Nb5Sn [Cmmm]; r2SCAN; bulk modulus: 169 GPa
Cs2PtC6N6 [P-31m]; AM05; electron effective mass: 4.52 m_e
Ca3P3N7 [P2/c]; r2SCAN with spin–orbit coupling; r2SCAN gap with the coupling: 3.67 eV
CdCu2Se3SnTe [Cm]; r2SCAN with spin–orbit coupling (remark: The undoped crystal's own electrons and holes change the coefficient by 10 μV/K or more up to 10¹⁹ per cm³ at 300 K, up to 10²⁰ at 600 K and up to 10²⁰ at 900 K, and the second set's often at heavier doping and lower temperature too. Those values, of which some even have their sign reversed, hang on the gap, and on giving electrons and holes the same relaxation time. r2SCAN usually makes a gap too narrow. HSE06 gives these bands a gap of 0.53 eV); undoped Seebeck coefficient (300 K): -72 μV/K; undoped Seebeck coefficient (600 K): -77 μV/K; undoped Seebeck coefficient (900 K): -71 μV/K
Mg3S2Se [P-4m2]; PBEsol; calculated band gap: 2.8 eV
La4Ag2N [P21/m]; r2SCAN; states at the Fermi level per eV per atom of its element (La 5d): 0.92; states at the Fermi level per eV per atom of its element (La 4f): 0.079; states at the Fermi level per eV per atom of its element (Ag 4d): 0.040; states at the Fermi level per eV per atom of its element (N 2p): 0.076
Ba2O6PtZr [Fm-3m], platinum antisite on the zirconium site; r2SCAN with HSE06 band edges (remark: further charges may be stable); emission width at 300 K (hole capture at charge -1): 0.40 eV
C3Si2 [I-4m2], under 2.5 GPa; HSE06; calculated smallest direct gap: 2.564 eV
Cs3LiU2Te6 [C2/m]; r2SCAN+rVV10; sizes of spin moments (with spin-orbit coupling, U): 2.07 μB; net spin moment (with spin-orbit coupling): 3.82 μB per formula unit
cubic LiF(100) contacted by cubic Th(100); r2SCAN+rVV10 with HSE06 band edges (remark: this method failed a lab check: a barrier's change between two metals on one substrate); electron barrier: 4.53 eV; hole barrier: 7.32 eV
Fe5Pd [Cmmm]; r2SCAN; shear modulus: 57.7 GPa; Young's modulus: 156 GPa; Poisson ratio: 0.35; density: 8.52 g/cm³; hydrostatic bulk modulus: 176 GPa; universal anisotropy index: 2.0
Bi2Ti2O7 [C2/m]; r2SCAN; strongest Raman line: 66 cm-1; strongest Raman line percent of area: 22; strongest Raman line efficiency: 700 ×10⁻⁹ per cm per sr; total Raman efficiency: 3200 ×10⁻⁹ per cm per sr; mean electronic permittivity: 5.04
t-hafnia; LDA; lowest optical phonon at the zone centre (negative if imaginary): 103.2 cm⁻¹
BaLi2Se2 [I4/mmm]; r2SCAN; electron density of states mass: 1.3 m_e; effective density of conduction states at 300 K: 3.7e+19 per cm³; distance to the next conduction band: 0.54 eV; hole mass: 0.85 m_e; hole density of states mass: 1.1 m_e; effective density of valence states at 300 K: 3.1e+19 per cm³
Na2UO4 (sodium monouranate) [Cmmm]; GAM; formation energy: -2.3 eV/atom [experiment: Na2UO4 (Pbam): formation enthalpy -1890 kJ/mol (298.15 K, solution calorimetry)]
C2IKN2 [C2/m], +2% uniaxial strain parallel to [010]; DD-RSH-CAM; calculated smallest direct gap: 8.167 eV